First-principles data

Ac2CuRbSe3Te [#9] was studied in HSE06, where its theoretical lowest direct bandgap equals 2.66 eV. Within HSE06, EuO [Fm-3m] is found to have a cell volume per atom of 16.8 Å^3/atom. Measurements on it find a volume of 17.01 Å³/atom (diffraction).